When LiMn2Fe2(PO4)4 in Pm, #6 is calculated with r²SCAN+U, the volume is 11 Å³/atom.
When the Sc-Zr-Zn compound Sc2ZrZn3 in P-3m1, #164 is calculated with r²SCAN, the volume is 18 Å³/atom.
When La3As2P in P-3m1, #164 is calculated with HSEsol, the volume is 28 Å³/atom.
When hafnium zirconium vanadium nitride (Hf2ZrV3N6) in P-62m, #189 is calculated with PBEsol, the volume is 10 Å³/atom.
As measured, CaAuGa (Pnma) has a volume of 21.31 Å³/atom (diffraction). When the Ca-Au-Ga compound CaAuGa in Pnma, #62 is calculated with SevenNet-l3i5 (machine-learned potential), the volume is 22 Å³/atom.
When cobalt iron chromium oxide (CoFeCrO4) in P4122, #91 is calculated with r²SCAN+U, the volume is 11 Å³/atom.
We ran r²SCAN+rVV10 on Sn2Ge2Se3Te in Pm, #6 and found that its volume is 27 Å³/atom.
In the lab, MgS (Fm-3m) shows a volume of 17.61 Å³/atom (diffraction). We ran r²SCAN+rVV10 on wurtzite magnesium sulphide in P63mc, #186 and found that its volume is 23 Å³/atom.
When LaYTe2O2 in Aea2, #41 is calculated with PBEsol, the volume is 22 Å³/atom.
When the Pd-Cu-Au compound PdCu3Au2 in Cmmm, #65 is calculated with r²SCAN, the volume is 14 Å³/atom.
When rubidium silver copper chloride (Rb2AgCu2Cl6) in C2/m, #12 is calculated with r²SCAN+U+rVV10, the volume is 26 Å³/atom.
We ran r²SCAN on a random alloy of In0.5Sc0.5TaO4 in P2/c and found that its volume is 12 Å³/atom.